Computed values

Q: What does HSE06 with spin–orbit coupling give for mobile holes (h⁺) in AgPS (Pnma)?
A: The absolute Seebeck coefficient S(T = 300 K) at doping level N = 1e+18 cm⁻³ is 421 μV K⁻¹, the absolute Seebeck coefficient S(T = 300 K) at doping level N = 1e+19 cm⁻³ is 230 μV K⁻¹, the absolute Seebeck coefficient S(T = 300 K) at doping level N = 1e+20 cm⁻³ is 82 μV K⁻¹ and the absolute Seebeck coefficient S(T = 300 K) at doping level N = 1e+21 cm⁻³ is 27 μV K⁻¹.

Q: What does HSE06 give for LaY₃Pd₄O₁₀ (Pm) (biaxial ε_∥ = +1.2%, (001) plane)?
A: The calculated band gap is 2.8 eV.

Task: estimate the r2SCAN result for Mg₆PtBi₂ (P-62m).
Answer: Pt 5d orbital occupancy per atom 9.5, centre of gravity of the occupied Pt 5d states with respect to the Fermi energy -3.32 eV, Bi 6s orbital occupancy per atom 1.9, centre of gravity of the occupied Bi 6s states with respect to the Fermi energy -11.07 eV, Bi 6p orbital occupancy per atom 4.7 and centre of gravity of the occupied Bi 6p states with respect to the Fermi energy -2.57 eV

Task: estimate the r²SCAN with HSE06 band edges result for a Mg dopant on a La site in LaSeF (P6₃/mmc) (remark: further charges may be stable).
Answer: zero-phonon line for electron capture in charge state 0 2.22 eV, reorganisation energy λ for electron capture by a centre of charge 0 0.55 eV, ⟨ħω⟩ (e⁻ capture, initial q = 0) 26 meV, lower limit on the Huang–Rhys factor for electron capture by a center of charge 0 21.0, classical energy barrier to non-radiative electron capture by the defect in charge state 0 1.28 eV and luminescence band maximum for radiative capture of an electron by the defect with charge 0 1.67 eV

Task: estimate the MACE-MPA-0 (machine-learned potential) result for Sc₂Cu₂Zn (Immm) (remark: without LO-TO splitting).
Answer: top zone-centre optical mode 228 cm-1

Q: What does PBEsol give for A15 Ta?
A: The volume per atom is 18 Å³ per atom.
In experiments on Ta (P-421m), the volume is 18.44 Å³/atom (295 K, diffraction).

Task: estimate the r2SCAN result for Y₃Mg₃RhCuZn (P-6) (remark: metallic, and in good metals electrons carry most of the heat).
Answer: electronic thermal conductivity from the Wiedemann–Franz law at 300 K 16 W/(m K), B/G 2.58, P-wave velocity V_P 4.47 km s⁻¹, S-wave velocity V_S 2.26 km s⁻¹, average sound velocity 2.53 km s⁻¹, Debye temperature 271 K and κ_min 0.64 W/(m K)

Task: estimate the r2SCAN result for MgZn2-type NdOs₂.
Answer: shear modulus 39.7 GPa, E-modulus 112 GPa, Poisson's coefficient ν 0.41, mass per unit volume 15.5 g cm⁻³, modulus of hydrostatic compression 205 GPa and universal anisotropic index 0.49

Q: What does r2SCAN give for Ti₆PdAu (Pm-3) (remark: metallic, and in good metals electrons carry most of the heat)?
A: The electronic thermal conductivity from the Wiedemann–Franz law at 300 K is 13 W/(m K), the B/G is 2.25, the P-wave velocity V_P is 5.48 km s⁻¹, the S-wave velocity V_S is 2.90 km s⁻¹, the average sound velocity is 3.24 km s⁻¹, the Debye temperature is 380 K and the κ_min is 0.98 W/(m K).

Task: estimate the r²SCAN with spin–orbit coupling result for conduction-band electrons in K₂Al₂O₃F₂ (C2/m).
Answer: maximum PF/τ at 300 K 3.0 ×10¹⁰ W/(m K² s), maximum PF/τ at 600 K 8.2 ×10¹⁰ W/(m K² s) and maximum PF/τ at 900 K 15 ×10¹⁰ W/(m K² s)

Task: estimate the r²SCAN+U shifted to the HSE06 gap result for Cs₂RbUF₈ (I-4m2).
Answer: refractive index in the long-wavelength limit 1.51, electronic dielectric constant 2.29, refractive index at 589 nm 1.53, optical anisotropy Δn in the long-wavelength limit 0.009, birefringence at 589 nm 0.010 and reciprocal dispersive power 54

Task: estimate the optB88-vdW result for NbSn₂Se₆ (C2/m) (P = 1.5 GPa).
Answer: mean density of states in a window of roughly ±0.2 eV centred on E_F 0.257 states/eV per atom

Q: What does HSE06 give for a complex of C at an interstitial site and O at an interstitial site in diamond cubic Si (Fd-3m)?
A: The transition level ε(+/0) measured from the VBM is 0.39 eV and the transition level ε(+/0) measured down from the CBM is 0.76 eV.

Q: What does r2SCAN give for Sr₂Cu₃O₅ (Cmmm) (300 K)?
A: The κ_L is 7.0 W/(m K), the κ_L (isotopically pure) is 7.1 W/(m K), the phonon thermal conductivity κ_ph in grains of size 100 nm is 4.9 W/(m K), the lattice contribution to the thermal diffusivity is 2.6 mm²/s, the isochoric heat capacity Cv is 2.65 MJ/(m³ K) and the anharmonic phonon line width in % of frequency (heat-capacity-weighted average) is 2.4.

Task: estimate the r2SCAN result for HoCu₄Al₈ (I4/mmm).
Answer: σ_abs/V for a small spherical nanoparticle in water at λ = 400–700 nm 8.9 μm²/μm³ and σ_abs/V for a small spherical nanoparticle in water at λ = 700–1350 nm 3.3 μm²/μm³

Task: estimate the WC result for Ag₂CdPbO₄ (P2/m).
Answer: calculated band gap 0.0 eV

Task: estimate the r2SCAN result for Rh₃Pt (C2/m).
Answer: interband ε_2 at 3 eV 15 and interband ε_2 at 5 eV 3.9

Q: What does r²SCAN+rVV10 give for a WTe₂/PtSe₂ heterobilayer?
A: The binding energy E_b is 16.1 meV/Å², the interlayer spacing is 3.69 angstrom and the interface dipole potential step is -0.181 eV.

Q: What does r2SCAN give for Ca2Pd3Au4 (Fmmm)?
A: The plasma frequency is 4.28 eV, the rms electron group velocity at E_F is 6.75 ×10⁵ m/s, the electrical resistivity times electron MFP is 18.7 ×10⁻¹⁶ Ω m², the lowest plasma frequency ω_p is 3.99 eV, the maximum plasma frequency is 4.51 eV and the resistivity scaling figure of merit ρλ for the best axis is 15.7 ×10⁻¹⁶ Ω m².

Task: estimate the PBEsol result for LiCuSc₂Te₄ (I-42m).
Answer: hole eff. mass (directional harmonic avg.) 1.226 m₀, Voigt–Reuss–Hill shear modulus 6.01 GPa, Young's modulus (Voigt–Reuss–Hill average) 17.07 GPa, c11 41.21 GPa and c12 33.78 GPa

Q: What does r2SCAN give for MgHfPt₂ (Fm-3m)?
A: The volume per atom is 17 Å³ per atom.

Q: What does r2SCAN give for LaAu₅S₄ (P-1)?
A: The maximum polar-mode LO frequency ω_LO is 355 cm-1.

Task: estimate the r2SCAN result for ScNi2Ge (Pnma).
Answer: volume per atom 14 Å³ per atom

Task: estimate the r²SCAN+rVV10 result for Ba₄AgI₂Br (P2/m).
Answer: product of resistivity and electron mean free path along the least favourable axis 66.6 ×10⁻¹⁶ Ω m²